Electron affinity
- lithium: 60 kJ/mol
- beryllium: no stable anion
- boron: 27 kJ/mol
- carbon: 122 kJ/mol
- nitrogen: no stable anion
- oxygen: 141 kJ/mol